First-principles data

Calculations on Ba2PdRhSn4 (Amm2) with r2SCAN yield a C44 of 11.7 GPa, a C55 of 20.2 GPa and a C66 of 47.2 GPa. Calculations on CsCl-type HfOs with r2SCAN yield a cell volume per atom of 17.1 Å3/atom. In experiments on HfOs (Pm-3m), the volume is 16.99 Å³/atom (diffraction). Calculations on the Sn/ZnS(110) interface with r2SCAN with HSE06 band edges (remark: this method failed a lab check: a barrier's change between two contacts on one III–V crystal; this method failed a lab check: a barrier's change between two nitrides or other such compounds on Si or Ge) yield an electron Schottky barrier of 1.39 eV and a hole Schottky barrier of 1.96 eV. With r2SCAN, we obtain for MnN (Pmmn) a normalized volume derivative of the magnetic moment, (V/M)(dM/dV) of 0.53 and a bulk modulus (K) of 87.8 GPa. When MnN (I4/mmm) is measured, the bulk modulus is 173 GPa (powder, X-ray diffraction in a diamond anvil cell).